r²SCAN+rVV10 predicts that RbTeCl6 (R-3m, #166) has a magnetization M of 0.0 μB per atom.
r²SCAN+U predicts that WLa2LiO6 (P2_1/c, #14) has a magnetization M of 0.0 μB per atom.
r²SCAN+D3 gives CaFe4Sb12 (Im-3) (remark: in its own antiferromagnetic order) a magnetization M of 0.0 μB per atom.
HSE03 predicts that MoCrN2 (P4/mmm, #123) (P = 3 GPa) (remark: doubtful: the run may have ended in a false, metastable or unconverged electronic or spin state) has a magnetization M of 0.3 μB per atom.
r²SCAN+rVV10 gives Zn2CdS3 (Cc, #9) a magnetization M of 0.0 μB per atom.
OFR2 gives BaSrFe2O6 (P4/mmm) (+2.25% shear strain between [001] and [100]) a magnetization M of 0.7 μB per atom.
r²SCAN predicts that BiGaSc4N (Cmcm, #63) has a magnetization M of 0.1 μB per atom.
PBEsol+SOC gives MnCo (P3m1, #156) a magnetization M of 0.6 μB per atom.
r²SCAN+U gives Ti6Ba2O13 (C2/m, #12) a magnetization M of 0.0 μB per atom.
r²SCAN+rVV10 gives calcite-type InBO3 a magnetization M of 0.0 μB per atom.
r²SCAN gives Rh2CaBa3O9 (P-3m1, #164) a magnetization M of 0.3 μB per atom.
mBEEF gives PuSb (Fm-3m, #225) (under biaxial strain of +2.25% in the (001) plane, other dimensions fixed) a magnetization M of 2.5 μB per atom. Experiment gives unstrained PuSb (Fm-3m) a saturation moment per atom of 0.335 μB (magnetization along the easy [100] axis).
r²SCAN predicts that Ce3SiN4 (I4/mcm, #140) (remark: the magnetic order is undecided) has a magnetization M of 0.3 μB per atom.
r²SCAN+rVV10 predicts that Pu2SeCl2 (R-3m, #166) has a magnetization M of 0.0 μB per atom.
r²SCAN gives In5Ti2Hf5 (C2/m, #12) a magnetization M of 0.0 μB per atom.
r²SCAN gives Co23Zr6 (Fm-3m, #225) a magnetization M of 1.1 μB per atom.
AM05 predicts that Zr6Cr3Ir2Au (Cmmm) has a magnetization M of 0.2 μB per atom.
r²SCAN predicts that Ti5Co7 (P-3m1) has a magnetization M of 0.0 μB per atom.
HSE06 gives NiBaO3 (P6_3cm, #185) a magnetization M of 0.0 μB per atom.
r²SCAN predicts that ThMn12-type Fe12La has a magnetization M of 2.4 μB per atom.
r²SCAN gives AuAg (R-3m, #166) a magnetization M of 0.0 μB per atom.
r²SCAN+rVV10 predicts that RuNaBr6 (P4_2/m, #84) has a magnetization M of 0.0 μB per atom.
r²SCAN+U gives Ti2KF7 (P2/m, #10) a magnetization M of 0.0 μB per atom.
r²SCAN+U predicts that rutile NiF2 (P4_2/mnm, #136) has a magnetization M of 0.0 μB per atom.
r²SCAN+U gives MgCrVP2O8F2 (P-1, #2) a magnetization M of 0.0 μB per atom.
HSE06 gives SnFe3Y3 (Cmcm, #63) a magnetization M of 0.9 μB per atom.
PBEsol gives PbMnTeO6 (P312, #149) (remark: not the ground state) a magnetization M of 0.3 μB per atom.
r²SCAN gives CdZn2O3 (Cc) a magnetization M of 0.0 μB per atom.
r²SCAN predicts that HfCoYN3 (C2/m, #12) has a magnetization M of 0.0 μB per atom.
r²SCAN+U+rVV10 predicts that V8MgO20 (Pm, #6) has a magnetization M of 0.1 μB per atom.
r²SCAN predicts that Co5Mn6Ge (Pmmm, #47) has a magnetization M of 1.6 μB per atom.
r²SCAN predicts that CrAsS (P2_13, #198) has a magnetization M of 1.0 μB per atom.